{"compound": "BaTeO3", "space_group": "R3m", "method": "HSE", "computed direct gap E_g^dir [eV]": 2.90, "experimental value": "BaTeO3 (P21/m): smallest direct gap = 3.8 eV (powder, diffuse reflectance)"}
{"compound": "NaGaCl4", "space_group": "I-42m", "method": "r2SCAN+rVV10", "remark": "without LO-TO splitting", "highest Γ-point phonon frequency [1/cm]": 373}
{"compound": "monoclinic calcium dioxide", "space_group": "C2/c", "method": "r²SCAN", "mass density [g/cm³]": 3.15, "decomposition energy (negative if stable) [meV per atom]": -2, "cohesive energy per atom [eV/atom]": 4.75, "experimental value": "CaO2 (I4/mmm): density = 3.23 g/cm³"}
{"compound": "(110)-oriented orthorhombic Co1 Fe2 Ni1 surface", "space_group": "Pmmm", "system": "6.2 Å film", "method": "GGA-PBE", "DOS within ~0.2 eV of E_F [states/eV per atom]": 0.906, "spin polarization ratio near the Fermi energy [%]": -73.71, "largest local spin magnetic moment μ_spin [μB]": 2.862}